Calculated properties

Calculations on triclinic Sr12Mn6O23 (P-1, triclinic) with r2SCAN+U yield a [1−11]-direction electron mass of 0.30 mₑ and an effective mass mn* for electrons 14° away from [11−1] of 0.59 mₑ. With r²SCAN, we obtain for orthorhombic Sc3OsC3 (Cmcm, orthorhombic) an interband ε2 averaged over 800–2500 nm of 22. Calculations on NiAs-type chromium monotelluride (P6_3/mmc, hexagonal) with r²SCAN yield a temperature derivative of thermal pressure in the a direction at room temperature of 2.9 MPa/K, a b-axis thermal pressure coefficient at room temperature of 2.9 MPa/K and a thermal pressure coefficient along the c axis at room temperature of 3.4 MPa/K. Calculations on Pr4O3I4 (Pmm2) with r2SCAN+rVV10 (remark: 4f levels left out) yield a formation energy relative to the convex hull of 0.0 meV atom⁻¹, a density ρ of 6.08 g/cm^3 and a spin-orbit-corrected formation energy per atom of -2.624 eV atom⁻¹. With r²SCAN, we obtain for the (210) surface of orthorhombic rubidium hypophosphite (RbH2PO2) (Pnma, orthorhombic) (H-terminated, with O beneath, from the bulk band edges) a surface electron affinity χ of 0.60 eV. With AM05, we obtain for CaNi4AsP2 (P4/mmm) a density of states N(E) averaged over approximately EF ± 0.2 eV of 0.607 states/eV per atom. With r²SCAN, we obtain for monoclinic CaTe3O8 (C2/c, monoclinic) (evaluated at temperature T = 600 K) an a-axis lattice thermal conductivity of a single 100 nm grain of 2.0 W m⁻¹ K⁻¹, a lattice thermal conductivity along the b axis within a single 100 nm grain of 1.3 W m⁻¹ K⁻¹ and a lattice contribution to the thermal conductivity along c within one grain of size 100 nm of 2.4 W m⁻¹ K⁻¹. With r2SCAN+rVV10, we obtain for In2SnAs3 (Imm2) an EFG tensor eigenvalue Vzz for In of -3.96 ×10²¹ V/m², an In-site field-gradient asymmetry parameter of 0.28, an absolute value of eQV_zz/h at the indium nucleus of 73.9 MHz, a highest-frequency In NQR line of 12.2 MHz, an EFG tensor eigenvalue Vzz for Sn of -5.04 ×10²¹ V/m² and a Sn-site field-gradient asymmetry parameter of 0.02. Calculations on trigonal Fe7Ni2 (P-3m1, trigonal) with r²SCAN yield a polycrystalline P-wave velocity of 6.078 km/s, a transverse sound velocity vt of the polycrystalline aggregate of 3.298 km/s and a Debye temperature ΘD from the average sound velocity of 483.9 K. Calculations on orthorhombic cyanogen (C2N2) (Pbca, orthorhombic) with r2SCAN+D3(BJ) (remark: without LO-TO splitting) yield a top zone-centre optical mode of 2398 cm-1. In experiments on it, the highest zone-centre phonon is 2340 cm⁻¹ (20 K, Raman spectroscopy). Calculations on SrHfPt2Al (I-4m2) with r²SCAN yield a volume of 21.6 Å³/atom. With r2SCAN+rVV10 with HSE06 band edges, we obtain for P63mc CdS(11-20) on P3221 SiO2(01-11) a valence band offset ΔEv (positive if lower in SiO2) of 2.30 eV and a conduction band offset ΔEc (positive if lower in SiO2) of -3.37 eV.